Calculated properties

We ran r2SCAN+rVV10 on CrSBr in Pmmn, orthorhombic (lattice parameters set to CrSCl values) and found that its magnetic moment is 1.0 Bohr magnetons per atom. Experimentally, unstrained CrSBr (orthorhombic layered van der Waals, Pmmn) has a saturation moment per atom of 0.9167 μB (single crystal, in a saturating field, magnetization).

When RbPa$_3$O$_8$ in R$\bar{3}$m, rhombohedral is calculated with r2SCAN+rVV10, the magnetic moment is 0.0 Bohr magnetons per atom.

When MnCo$_2$Ga$_3$ in P4/mmm, tetragonal (4 GPa) is calculated with BEEF-vdW, the magnetic moment is 0.4 Bohr magnetons per atom.

We ran r²SCAN on PtAlNbO6 in Pbcn and found that its magnetic moment is 0.0 Bohr magnetons per atom.

When Ta2V2C3 in C2/m is calculated with r²SCAN, the magnetic moment is 0.0 Bohr magnetons per atom.

When triple perovskite Ba$_3$CoTa$_2$O$_9$ is calculated with PBEsol, the magnetic moment is 0.2 Bohr magnetons per atom. Experimentally, Ba3CoTa2O9 (P-3m1) has a saturation moment per atom of 0.1033 μB (hexagonal (trigonal) triple perovskite, powder, 2.1 K, magnetisation isotherm).

We ran r²SCAN on TaCoNi$_6$ in P4/mmm, tetragonal and found that its magnetic moment is 0.0 Bohr magnetons per atom.

When Mn$_3$WO$_6$ in R$\bar{3}$, rhombohedral (-1.5% axial strain in the [11$\bar{2}$0] direction) is calculated with r²SCAN (remark: not the ground state), the magnetic moment is 1.5 Bohr magnetons per atom.

When Na$_2$MgH$_4$ in I4/mmm, tetragonal is calculated with HSE06, the magnetic moment is 0.0 Bohr magnetons per atom.

When TiVPb$_2$S$_8$ in P$\bar{3}$m1, trigonal is calculated with MS0, the magnetic moment is 0.1 Bohr magnetons per atom.

We ran r2SCAN+U+rVV10 on KCuMgCl$_5$ in C2/c, monoclinic and found that its magnetic moment is 0.0 Bohr magnetons per atom.

When HgRh(SO$_4$)$_2$ in P$\bar{1}$, triclinic is calculated with r²SCAN, the magnetic moment is 0.0 Bohr magnetons per atom.

When Zr$_2$Mn$_3$Ge in P6$_3$/mmc, hexagonal is calculated with r²SCAN, the magnetic moment is 0.0 Bohr magnetons per atom.

When LiTiIrAl in F$\bar{4}$3m, cubic is calculated with r²SCAN, the magnetic moment is 0.2 Bohr magnetons per atom.

We ran r2SCAN+rVV10 on In$_{32}$GeBi$_{30}$Te in P4mm, tetragonal and found that its magnetic moment is 0.0 Bohr magnetons per atom.

We ran r²SCAN on MgCr$_3$VS$_8$ in R3m, rhombohedral and found that its magnetic moment is 0.7 Bohr magnetons per atom.

When URh2Si2 in Fmmm (+1.5% biaxial strain in the (110) plane) is calculated with r²SCAN, the magnetic moment is 0.0 Bohr magnetons per atom.

When Sc2InN in Cmcm is calculated with r²SCAN, the magnetic moment is 0.1 Bohr magnetons per atom.

When CuCd$_2$ZnS$_4$ in I$\bar{4}$2m, tetragonal is calculated with r²SCAN, the magnetic moment is 0.0 Bohr magnetons per atom.

When CuHg$_2$GaS$_4$ in I$\bar{4}$, tetragonal is calculated with r²SCAN, the magnetic moment is 0.0 Bohr magnetons per atom.

When FePtNi$_{10}$ in C2/m, monoclinic is calculated with HSE06, the magnetic moment is 1.0 Bohr magnetons per atom.

We ran r²SCAN on AmTi$_2$O$_6$ in C2/m, monoclinic and found that its magnetic moment is 0.0 Bohr magnetons per atom.

We ran r2SCAN+rVV10 on NbNiSe5 in Cmcm and found that its magnetic moment is 0.0 Bohr magnetons per atom.

We ran r²SCAN on Mn3SnC in Pm-3m and found that its magnetic moment is 0.0 Bohr magnetons per atom. When it is measured, the saturation moment per atom is 0.42 μB (perovskite, ferromagnetic, per Mn atom).

When NiAg in Pmma, orthorhombic (moments aligned ferromagnetically) is calculated with r²SCAN, the magnetic moment is 0.2 Bohr magnetons per atom.

We ran MS-PBEl on ScMnPb in P4/nmm, tetragonal and found that its magnetic moment is 1.2 Bohr magnetons per atom.

We ran r2SCAN+U on Tl2CuZnF6 in I4/mmm and found that its magnetic moment is 0.0 Bohr magnetons per atom.

When Ca$_3$TaO$_6$ in R$\bar{3}$, rhombohedral is calculated with HSE06 (remark: the magnetic order is undecided), the magnetic moment is 0.1 Bohr magnetons per atom.

When calcite-type FeCO$_3$ is calculated with r2SCANh (remark: in its own antiferromagnetic order), the magnetic moment is 0.0 Bohr magnetons per atom.

We ran r2SCAN+rVV10 on CoPtO$_2$ delafossite and found that its magnetic moment is 0.0 Bohr magnetons per atom.

We ran optB86b-vdW on Ba4InO in Cmcm and found that its magnetic moment is 0.2 Bohr magnetons per atom.

We ran r²SCAN on Ni6SnGe in P4/mmm and found that its magnetic moment is 0.0 Bohr magnetons per atom.